compound; symmetry; system; functional; remark; result; expt.
cubic Ga7InSb8; F-43m, No. 216; interstitial In (In_i) diffusion, ion charge: 3, path: the easiest; r2SCAN+rVV10 on a learned potential's paths; -; migration barrier 0.74 eV; -
C15 YFe2; Fd-3m; (100) surface, ending in half a plane of Fe over Y; r2SCAN; -; "moment within spheres of topmost atoms (Fe) 2.89 μB; moment within spheres of topmost atoms (Y) 0.42 μB"; -
MgCu2SnSe4; I-42m; -; revPBE0; doubtful; theoretical widest gap near the Fermi level 1.611 eV; -
monoclinic V3IrO9; C2/c, No. 15; W dopant on a vanadium site, Wyckoff site 8f, x = 0.12, y = 0.1, z = 0.18; r2SCAN with HSE06 band edges; further charges may be stable; transition level above valence band (+1/0) 1.27 eV; -
monoclinic C4H6O4Zn; P21/c, No. 14; -; r2SCAN+rVV10; -; "gap slope with pressure -144 meV/GPa; theoretical gap slope with log volume 1.42 eV; theoretical least direct gap slope with log volume 1.24 eV; hydrostatic bulk modulus 9.9 GPa"; -
tetragonal BeCd4S5; I-4, No. 82; -; phonons at Γ and the response to a field (r2SCAN+rVV10); -; "static permittivity, as AMSET was given it 8.9; polar phonon's effective energy 38 meV"; -
Zr9V4S; Cmcm; -; r2SCAN; -; density 6.30 g/cm³; -
tetragonal ZnCoMo; I4mm, No. 107; -; r2SCAN + spin-orbit coupling; -; "orbital moments (spins along c, Co) 0.066 μB; orbital moments (spins along [1 −1 0], Co) 0.064 μB"; -
rhombohedral Sn4SSeTe2; R-3m, No. 166; lattice fixed to that of Pb4SSeTe2; r2SCAN; -; lowest optical phonon at the zone centre (negative if imaginary) -92.89 cm⁻¹; -
orthorhombic Zn2Te4O10; Pnma, No. 62; -; HSE06; -; "theoretical least direct gap 3.96 eV; theoretical band gap with spin-orbit coupling 3.90 eV; theoretical least direct gap with spin-orbit coupling 3.90 eV"; -
Au3NbTe4; P-43m; -; PBEsol; -; "lowest optical phonon at the zone centre (negative if imaginary) 37.77 cm⁻¹; birefringence (extraordinary less ordinary index) 0.000"; -
cubic Ir3Fe; Pm-3m, No. 221; -; r2SCAN; -; "states at Fermi level with spin-orbit coupling 0.93 per eV per atom; cohesive energy with spin-orbit coupling 6.03 eV/atom"; -
triclinic C10H11NTe; P-1, No. 2; P = 4 GPa; r2SCAN+D4+SOC; doubtful; hole mass (harmonic mean over directions) 1.684 m_e; -
trigonal Al12Cu7La2; P-3, No. 147; -; r2SCAN; -; "width of hyperbolic range 0.00 eV; mean interband ε2 from 800 to 2500 nm 51"; -
cubic LaTiO3; Pm-3m; -; r2SCAN; -; volume 12.2 Å³/atom; volume 12.05 Å³/atom (diffraction)
AlSb/InSb0.25P0.75, strained to GaSb (001); -; -; HSE06 + spin-orbit coupling; -; "electron barrier from the first layer into the second -0.992 eV; hole barrier from the first layer into the second 0.158 eV; theoretical first layer's gap 1.456 eV; theoretical second layer's gap 0.622 eV"; -